Formula & Symmetry & System & measured & Functional & Remark & Result \\
\hline
orthorhombic In1 K2 Rb1 Sb2 & #72 & - & - & r²SCAN+rVV10 & - & mean Bader charge (Rb) 0.71 e; mean Bader charge (K) 0.77 e; mean Bader charge (In) 0.38 e; mean Bader charge (Sb) -1.31 e \\
tetragonal Al1 Co2 Ni1 & #123 & at 6 gigapascals & - & r²SCAN & - & lattice constant a 3.399 Å; lattice constant c 3.783 Å; density 7.734 g/cm³; mean distance to the nearest neighbour 2.403 Å; shortest distance from Ni to its first shell of neighbours 2.403 Å; longest distance from Ni to its first shell of neighbours 2.543 Å \\
RbCeCdS3 & Cmcm & - & - & r²SCAN+rVV10 & - & electron density of states mass 22 m_e; effective density of conduction states at 300 K 2.7e+21 per cm³; distance to the next conduction band of its spin 0.00 eV; hole density of states mass 30 m_e; effective density of valence states at 300 K 4.1e+21 per cm³; distance to the next valence band of its spin 0.00 eV \\
monoclinic Ag1 I3 Li2 & #9 & - & - & r²SCAN+rVV10 & - & electron mass (along [101]) 0.32 m_e; electron mass (along b) 0.36 m_e; electron mass (along [10−1]) 0.36 m_e \\
Nd2Ni2In & P4/mbm & - & - & r²SCAN & - & bulk modulus 77 GPa \\
orthorhombic Ag1 Ca1 S1 Se2 Y1 & #63 & - & - & r²SCAN & - & energy above hull 73 meV/atom; cohesive energy 4.56 eV/atom; density 5.04 g/cm³ \\
triclinic C2 N5 Zr7 & #2 & neutral missing nitrogen atom (v$_\text{N}$) (site 1 of 3), supercell size: 28 atoms, reference: pure elements & - & r²SCAN & - & formation energy 3.42 eV \\
tetragonal Ba1 Rh2 Zn2 & #139 & - & - & r²SCAN & - & field gradient Vzz (Zn) 5.95 ×10²¹ V/m²; field gradient's asymmetry (Zn) 0.00; quadrupole coupling size (Zn) 17.6 MHz; highest NQR line (Zn) 5.27 MHz \\
orthorhombic H1 Mg1 P1 & #62 & - & - & HSE06 & - & volume 18.8 Å³ per atom \\
tetragonal Ir1 Mo1 Ni2 & #119 & - & - & r²SCAN & - & absorption of a small sphere in water (400 to 700 nm) 6.1 μm²/μm³; absorption of a small sphere in water (700 to 1350 nm) 2.9 μm²/μm³ \\
monoclinic C$_{9}$H$_{4}$Cl$_{6}$O$_{4}$ & #4 & - & - & r²SCAN+rVV10 & - & energy above hull 182 meV/atom; cohesive energy 4.69 eV/atom; density 1.94 g/cm³ \\
rhombohedral In3 La1 Te4 & #166 & - & - & r²SCAN+rVV10 & - & unscreened plasma energy of free electrons 1.57 eV; least unscreened plasma energy over polarisations 0.71 eV; lowest plasmon 13.59 eV; sunlight absorbed by an opaque piece 58 %; daylight through a 10 nm film 31 %; width of hyperbolic range 0.00 eV \\
rhombohedral As$_{2}$Te$_{3}$ & - & (0001) in-plane biaxial strain of +1.5% & unstrained As2Te3 (C2/m): volume = 28.45 Å³/atom (diffraction) & vdW-DF-C09 & - & volume 28.5 Å³ per atom \\
amorphous Sn70Mg30 oxide & - & - & - & r²SCAN+rVV10 & a learned potential made the glass & harmonic heat capacity (100 K) 0.169 J/(g K); harmonic heat capacity (150 K) 0.261 J/(g K); harmonic heat capacity (200 K) 0.335 J/(g K); harmonic heat capacity (250 K) 0.390 J/(g K); harmonic heat capacity (300 K) 0.430 J/(g K); harmonic heat capacity (400 K) 0.481 J/(g K) \\
ZrIrGa & Pnma & - & - & r²SCAN & - & wavelength (dip in reflectance) 590 nm; reflectance (dip in reflectance) 49 % \\
triclinic Li2 Mo3 S4 & #1 & - & - & r²SCAN & - & nearest neighbours (Li–S) 2.38 Å; nearest neighbours (Mo–S) 2.47 Å \\
Cd3MgS3Se & Amm2 & - & - & LDA & - & hole mass (harmonic mean over directions) 0.310 m_e \\
LaO(NO3) & Pcca & (101) surface & - & r²SCAN & - & surface semilocal ionisation energy 6.73 eV; surface semilocal electron affinity 3.27 eV \\
triclinic B2 Fe1 O4 & #2 & - & - & r²SCAN+U and HSE06 & - & strongest infrared line 1008 cm-1; strongest infrared line's intensity 1839 km/mol; total infrared intensity 6329 km/mol; highest polar longitudinal frequency 1246 cm-1 \\
Ba2HBr2F & P-4m2 & - & - & r²SCAN+rVV10 & without LO-TO splitting & highest zone-center phonon 831 cm⁻¹ \\
tetragonal Al1 Au2 Ni1 & #99 & - & - & r²SCAN & - & states at Fermi level with spin-orbit coupling 0.35 per eV per atom \\
tetragonal Cu3 Pd4 Sn1 & #139 & - & - & PET-MAD-S 1.6 (machine-learned potential) & - & lowest optical phonon at the zone centre (negative if imaginary) 75.79 cm⁻¹ \\
monoclinic Ba1 In2 O4 & #14 & self-trapped hole (STH) & - & r²SCAN & - & trapping energy 0.39 eV; level above valence band 1.35 eV; distortion energy 0.96 eV; hopping barrier 0.28 eV \\
monoclinic O8 Ru3 Sr2(31$\bar{1}$) slab & #12 & O termination above O and Ru, from the bulk band edges & - & HSE06 & - & surface ionization energy 5.54 eV \\
monoclinic Cu1 In1 O8 W2 & #15 & copper antisite on the indium site (Cu$_\text{In}$) & - & r²SCAN with HSE06 band edges & further charges may be stable & zero phonon line (electron capture at charge -1) 1.17 eV; relaxation energy (electron capture at charge -1) 0.23 eV; mean phonon energy (electron capture at charge -1) 62 meV; lower bound on the Huang Rhys factor (electron capture at charge -1) 3.7; classical barrier to nonradiative capture (electron capture at charge -1) 0.98 eV; emission peak if radiative (electron capture at charge -1) 0.94 eV \\
NbC (100)/single-layer GeSe contact & - & - & - & r²SCAN+rVV10 & - & unrelaxed work of separation 0.801 J/m²; spacing 2.97 Å; work function of the contact 3.70 eV; change of vacuum level on adding the sheet 0.220 eV \\
orthorhombic Cd2 Hg1 Se1 Te2 & #36 & - & - & HSE06 + spin-orbit coupling & - & undoped conductivity over relaxation time (a, 600 K) 0.0015 ×10¹⁸ per Ω m s; undoped conductivity over relaxation time (a, 900 K) 0.033 ×10¹⁸ per Ω m s; undoped conductivity over relaxation time (b, 600 K) 0.0016 ×10¹⁸ per Ω m s; undoped conductivity over relaxation time (b, 900 K) 0.036 ×10¹⁸ per Ω m s; undoped conductivity over relaxation time (c, 600 K) 0.0018 ×10¹⁸ per Ω m s; undoped conductivity over relaxation time (c, 900 K) 0.040 ×10¹⁸ per Ω m s \\
a-Zr$_{18.3}$Ti$_{15}$O$_{66.7}$ & - & - & - & r²SCAN+rVV10 & a learned potential made the glass & harmonic heat capacity (500 K) 0.639 J/(g K); harmonic heat capacity (600 K) 0.661 J/(g K) \\
tetragonal Er1 Zn12 & #139 & - & - & r²SCAN & - & interband ε2 (3 eV) 19; interband ε2 (5 eV) 4.5 \\
rock-salt PbTe & Fm-3m & - & formation enthalpy = -68.6 kJ/mol (altaite, 298.15 K) & r²SCANh & - & formation energy -0.52 eV per atom \\
orthorhombic Ir5 Ru1 V6 & #65 & - & - & r²SCAN & - & elastic constant (C11) 359 GPa; elastic constant (C12) 232 GPa; elastic constant (C13) 207 GPa; elastic constant (C22) 361 GPa; elastic constant (C23) 210 GPa; elastic constant (C33) 409 GPa \\
tetragonal Be2 Fe1 Mo2 & #127 & double counting: fixed, bands: r2scan, kelvin: 600 & - & r²SCAN+DMFT at 600 K with a fixed double counting & - & magnetic ions' share of the states at the poorer edge of the gap by DMFT, taken as 0 if there is no gap or a wide band sets it 0.00 % \\